crystal; space group; system; method; remark; result; experiment
Sr2MgP2; Cmc21; holes; HSE06 + spin-orbit coupling; -; "absolute Seebeck coefficient S(T = 600 K) at doping level N = 1e+18 cm⁻³ 637 μV/K; absolute Seebeck coefficient S(T = 600 K) at doping level N = 1e+19 cm⁻³ 440 μV/K; absolute Seebeck coefficient S(T = 600 K) at doping level N = 1e+20 cm⁻³ 256 μV/K; absolute Seebeck coefficient S(T = 600 K) at doping level N = 1e+21 cm⁻³ 109 μV/K"; -
MgAs₂S₆; C2/m; -; HSE; doubtful: the k-points may have missed a band edge, or a crossing of bands; calculated smallest direct gap 0.155 eV; -
RaYbSi₄N₇; P6₃mc; -; r²SCAN; -; abs(m_spin) on Yb (SOC) 0.83 μ_B; -
InSbS₂; R3m; -0.75% biaxial strain parallel to (0001); HSE; -; electron effective mass 0.29 m_e; -
tetragonal diplatinum silicide; -; +2% uniaxial deformation along [001]; GGA-PBEsol; -; "lowest zone-centre optic mode frequency (negative when imaginary) 125.0 cm⁻¹; phonon-limited basal-plane resistivity at 300 K 4.721 μΩ-cm; c-axis resistivity due to electron-phonon scattering at 300 K 3.404 μΩ-cm; λ 0.243; electron mean free path at 300 K 34.34 nm"; Pt2Si (I4/mmm): resistivity 35.2 μΩ cm (film, 295 K, four-point probe)
TaAu; Cmme; -; HSE; -; calculated E_gap 0.00 eV; -
La2BiCuSe5; Cmc21; -; r2SCAN shifted to the HSE06 gap + spin-orbit coupling; -; "calculated E_onset − Eg 0.22 eV; absorption threshold for vertical transitions at α = 10 μm⁻¹ 1.52 eV; direct optical absorption coefficient α at λ = 589 nm 21 per μm; ideal solar cell efficiency for a 0.5 μm thick absorber with direct absorption only 18.1 %"; -
Er₃Pd₂₀P₆; Fm-3m; -; r²SCAN; -; incompressibility 169 GPa; -
Mn2Co; I4/mmm; -; r²SCAN; metallic, and in good metals electrons carry most of the heat; "Pugh ratio (K/G) 1.31; longitudinal elastic wave velocity (vl) 5.74 km/s; shear wave velocity 3.53 km/s; vm 3.89 km/s; Debye temperature TD 499 K; glass limit of κ_lat 1.3 W/m·K"; -
Cmc2₁ Bi₂SiO₅(110) on a Pnma YScO₃(100) substrate; -; -; r2SCAN+rVV10 with HSE06 band edges; -; VBM of Bi₂SiO₅ relative to YScO₃ 0.40 eV; -
Th₃P₄ (trithorium tetraphosphide); I-43d; n-type carriers; HSE06 + spin-orbit coupling; -; "(PF/τ)_max (300 K) 4.2 ×10¹⁰ W/(m K² s); (PF/τ)_max (600 K) 11 ×10¹⁰ W/(m K² s); (PF/τ)_max (900 K) 24 ×10¹⁰ W/(m K² s)"; -
Mn₅Ti(PO₄)₆; P1; -; r2SCAN+U shifted to the HSE06 gap; -; "calculated E_onset − Eg 0.15 eV; absorption threshold for vertical transitions at α = 10 μm⁻¹ 2.27 eV; direct optical absorption coefficient α at λ = 589 nm 3.7 per μm; ideal solar cell efficiency for a 0.5 μm thick absorber with direct absorption only 20.2 %"; -
Sc2ZrN2; Immm; -; r²SCAN; -; product of resistivity and electron mean free path along the least favourable axis 30.2 ×10⁻¹⁶ Ω m²; -
SrSnO₃ (strontium tin oxide); R-3; -; r²SCAN; -; "E_above_hull 64 meV per atom; cohesive energy (E_coh) 5.13 eV/atom; ρ 5.74 g/cm³; ΔHf (incl. SOC) -2.414 eV/atom"; SrSnO3 (perovskite, Pnma): density 6.434 g/cm³ (from unit-cell volume)
WMo3B4; Imm2; -; r²SCAN; -; mean ε2 over 800–2500 nm (interband only, no Drude term) 53; -
ordered InAs₀.₇₅P₀.₂₅; Pmm2; Tm replacing In (Tm_{In}), Wyckoff position 1b at (0, 0.5, 0.02), most favourable chemical potential limit for the defect; r2SCAN+rVV10 with HSE06 band edges; -; formation energy in the 0 charge state with the Fermi level at the valence band maximum 1.74 eV; -
CaY₂Ni₄Ga₂; C2/m; -; r²SCAN; -; "shortest Ni–Ga distance 2.37 Å; shortest Ca–Ni distance 2.79 Å; shortest Y–Ni distance 2.80 Å"; -
AsTeSe₂; P1; holes; HSE06 + spin-orbit coupling; -; "absolute Seebeck coefficient S(T = 300 K) at doping level N = 1e+18 cm⁻³ 507 μV/K; absolute Seebeck coefficient S(T = 300 K) at doping level N = 1e+19 cm⁻³ 312 μV/K; absolute Seebeck coefficient S(T = 300 K) at doping level N = 1e+20 cm⁻³ 135 μV/K; absolute Seebeck coefficient S(T = 300 K) at doping level N = 1e+21 cm⁻³ 35 μV/K"; -
Cs2RbPuF6; Fm-3m; -; r2SCAN+U; -; magnetic moment 0.50 Bohr magnetons per atom; -
MgZn4SSe4; I-4m2; -; GGA-PBEsol; -; incompressibility 63 GPa; -
CsCl-type IrAl; -; +1.5% biaxial strain parallel to (111); GW (G₀W₀@PBE); doubtful; "average DOS within approximately ±0.2 eV of the Fermi level 0.247 states/eV per atom; mean carrier speed at the Fermi energy 4.121 10⁵ m/s"; -
Cu₂ZnSiS₂Te₂; C2; Sb replacing Te (Sb_{Te}), 1 of 8 replaced; r2SCAN+D4; -; "calculated largest energy gap near the Fermi level 0.914 eV; calculated energy separation between the highest filled and lowest empty states 0.000 eV"; -
AcSF; P4/nmm; F vacancy defect (Vac_{F}); DD-RSH-CAM; -; "(0/+1) thermodynamic transition level above the valence band edge 3.11 eV; donor ionization energy (0/+1) 0.47 eV"; -
GaSnSe; R-3m; -; HSE; -; calculated Eg (with SOC) 0.00 eV; -
Sr₂MgPt₃Ge₄; P-4m2; -; r²SCAN; -; "magnitude of CQ(Mg) 0.961 MHz; highest-frequency Mg NQR line 0.288 MHz"; -
VWCr; Cmcm; -; r²SCAN; -; "ħω_p 5.81 eV; rms Fermi velocity ⟨v_F²⟩^(1/2) 6.35 ×10⁵ m/s; λ × ρ0 9.79 ×10⁻¹⁶ Ω m²; minimum plasma frequency 5.15 eV; maximum Drude plasma frequency 6.13 eV; ρλ along the most favorable axis 8.76 ×10⁻¹⁶ Ω m²"; -
Ti₂W₂Cu₃; P3m1; -; mBEEF; doubtful: it includes the strain energy of another functional's geometry; heat of formation 0.05 eV/atom; -
1T-germanium(II) iodide; -; -; DD-r2SCANH with spin-orbit coupling; -; calculated E_gap 2.69 eV; band gap 2.59 eV (optical measurement)
ordered Ga₀.₅Al₀.₅P; R3m; -; r2SCAN + spin-orbit coupling; -; σ/τ at zero doping and T = 900 K 0.00015 ×10¹⁸ per Ω m s; -
PtAl₄Ge(101); P4/mmm; 13.8 Å thick; BLYP; doubtful: it includes the strain energy of another functional's geometry; surface energy 0.60 J/m²; -
MgIn₁₀O₁₆; R3m; -; DD-r2SCANH with spin-orbit coupling; -; calculated E_gap 3.45 eV; -
MgZr₃N₄; I4/mmm; -; r²SCAN; -; "1D u_rms(Mg) at 0 K 0.050 Å; 1D u_rms(Zr) at 0 K 0.032 Å; 1D u_rms(N) at 0 K 0.051 Å"; -